Simulation summary

With DFT-r2SCAN, we obtain for PtCu [Pmmn, orthorhombic] (remark: without LO-TO splitting) a maximum zone-center phonon frequency (no LO-TO splitting) of 214 cm⁻¹.
Calculations on HfPo [P63/mmc, hexagonal] with PET-MAD-S 1.6 (machine-learned potential) (remark: without LO-TO splitting) yield a maximum zone-center phonon frequency (no LO-TO splitting) of 133 cm⁻¹.
With PET-OMat, harmonic, on a structure that the potential relaxed and DFT didn't, we obtain for Ti3GeC2 MAX phase (remark: without LO-TO splitting) a maximum zone-center phonon frequency (no LO-TO splitting) of 648 cm⁻¹. Experimentally, it has a highest zone-centre phonon of 664 cm⁻¹ (highest Raman-active mode, A1g, Raman spectroscopy).
Calculations on alpha-strontium orthophosphate with DFT-r2SCAN (remark: without LO-TO splitting) yield a maximum zone-center phonon frequency (no LO-TO splitting) of 1071 cm⁻¹. Measurements on Sr3(PO4)2 (R-3m) find a highest zone-centre phonon of 1071 cm⁻¹ (powder, Raman).
With DFT-PBEsol, we obtain for Hf3TaO [Pm-3m, cubic] (remark: without LO-TO splitting) a maximum zone-center phonon frequency (no LO-TO splitting) of 500 cm⁻¹.
With PET-MAD-S 1.6 (machine-learned potential), we obtain for LuPdCuSn [F-43m] (remark: without LO-TO splitting) a maximum zone-center phonon frequency (no LO-TO splitting) of 139 cm⁻¹.
Calculations on Zr2InC [R3m, rhombohedral] with DFT-PBEsol (remark: without LO-TO splitting) yield a maximum zone-center phonon frequency (no LO-TO splitting) of 585 cm⁻¹.
With PET-OMat-S+D3(BJ) (machine-learned potential), we obtain for MoSTe [Cm] (+3% uniaxial strain along [010]) (remark: without LO-TO splitting) a maximum zone-center phonon frequency (no LO-TO splitting) of 412 cm⁻¹.